Calculated properties

Calculations on InGaPAs (010) [Pmm2] (thickness t = 18.3 Å) with HSE06 hybrid DFT yield a calculated minimum direct energy gap of 1.361 eV.
With HSE06+D3(BJ), we obtain for C₁₂H₄F₄Cl₂O₂ [P1̄] a calculated minimum direct energy gap of 2.498 eV and a hole effective mass (harmonic mean over directions) of 2.177 mₑ.
With PBE0, we obtain for CsKLuInCl₆ [R3] a calculated minimum direct energy gap of 5.130 eV.
With DD-r²SCANH, we obtain for In3Al2P4Sb [Imm2] (+0.8% uniaxial strain along [100]) a calculated minimum direct energy gap of 1.586 eV.
With GW (G₀W₀@LDA), we obtain for alpha-CsPbCl₃ a calculated minimum direct energy gap of 3.398 eV.
Experimentally, unstrained AgGaO2 (β, Pna21) has a band gap of 2.1 eV. Calculations on delafossite AgGaO₂ [R3̄m] ([0001] axis strained uniaxially by -2%) with B3LYP yield a calculated minimum direct energy gap of 4.043 eV.
With HSE06+D3(BJ), we obtain for NbOCl₂Br [C2/m] (at 4 gigapascals) a calculated minimum direct energy gap of 3.093 eV.
Calculations on SrGa₄Se₇ [C2/c] with HSE06 hybrid DFT yield a calculated minimum direct energy gap of 1.834 eV.
Calculations on KBrF₂ [R3̄m] with HSE06 hybrid DFT yield a calculated minimum direct energy gap of 4.433 eV.
With PBE0, we obtain for LiBa₂O₆Br [Fm3̄m] a calculated minimum direct energy gap of 2.992 eV.
As measured, Al0.40In0.60N (alloy, P63mc) has an optical gap of 2.3 eV (film, 298 K, apparent gap, high residual carrier concentration, optical transmittance). With DFT-LDA, we obtain for In₃Al₂N₅ [I4̄m2] a calculated minimum direct energy gap of 0.666 eV.
With HSE06 hybrid DFT, we obtain for LiVPtZn [F-43m] (on the lattice of LiNbPtZn) a calculated minimum direct energy gap of 0.744 eV.
With HISS, we obtain for Na₂MgSnSe₄ [I4̄] (at 2 gigapascals) a calculated minimum direct energy gap of 2.986 eV.
With DFT-LDA, we obtain for Mg₂HfZrN₄ [P2/m] (ε_biax = -1% in the (001) plane) a calculated minimum direct energy gap of 1.011 eV.
With HSE06 hybrid DFT, we obtain for Be₂CuAlTe₄ [I4̄2m] a calculated minimum direct energy gap of 2.490 eV.
With CAM-B3LYP, we obtain for Mg₂Zn₃STe₄ [R3m] (ε_biax = +0.5% in the (112̄0) plane) a calculated minimum direct energy gap of 4.534 eV.
Calculations on InGaAl₂N₄ [C2/m] (at 4 gigapascals) with GLLB-SC yield a calculated minimum direct energy gap of 4.236 eV.
With HSE06 hybrid DFT, we obtain for AlBN₂ [R3m] (ε_biax = +1% in the (0001) plane) a calculated minimum direct energy gap of 5.345 eV.
Calculations on SrZrP₂O₈ [P3̄] with BLYP yield a calculated minimum direct energy gap of 3.829 eV.
With HSE06 hybrid DFT, we obtain for GaAlN₂ [P4̄m2] ((001) plane strained biaxially by +1.6%, remaining dimensions unchanged) a calculated minimum direct energy gap of 3.873 eV, a strain energy per atom of 7.680 meV/atom and an average in-plane stress (tensile positive) of 6.829 GPa.
With GW (G₀W₀@PBEsol), we obtain for Hf₂ZrS₂Se₄ [P3m1] a calculated minimum direct energy gap of 1.931 eV.
Calculations on CdPbTeO6 [P312] with DD-RSH-CAM yield a calculated minimum direct energy gap of 3.860 eV.
Calculations on HgZn₂Te₃ (010) [Imm2] (thickness t = 19.7 Å) with HISS+SOC yield a calculated minimum direct energy gap of 1.683 eV.
With HSE06+D3(BJ), we obtain for C₁₆H₆N₄O₄ [P2₁] (at 1.5 gigapascals) a calculated minimum direct energy gap of 2.121 eV.
Calculations on Cu₂ZnSnS₄ [I4̄] with revM06 yield a calculated minimum direct energy gap of 3.186 eV.
With revTPSS, we obtain for Ba₂Sb₂O₇ [C2/m] a calculated minimum direct energy gap of 2.926 eV.
With r²SCANh, we obtain for Ge₂SSe₃ [Cm] (ε_biax = -3.6% in the (001) plane) a calculated minimum direct energy gap of 1.935 eV.
Calculations on HgSO4 [Pmn21] with GGA-PBEsol yield a calculated minimum direct energy gap of 1.837 eV.
With evGW@r²SCAN, we obtain for SiSn [I4̄] (ε_biax = +0.8% in the (001) plane) a calculated minimum direct energy gap of 1.506 eV.
Measurements on unstrained CeO2 (fluorite, Fm-3m) find a smallest direct gap of 3.37 eV (powder, diffuse reflectance). With GGA-PBEsol, we obtain for ceria (CeO₂) ([110] axis strained by +2.4%, remaining dimensions unchanged) a calculated minimum direct energy gap of 1.959 eV.
Calculations on CdZnSi₂SbP₃ [P1] (at 6 gigapascals) with HSE06 hybrid DFT yield a calculated minimum direct energy gap of 1.499 eV.
With r²SCAN+D3(BJ), we obtain for IBr₃ [P1̄] (at 3 gigapascals) a calculated minimum direct energy gap of 1.052 eV.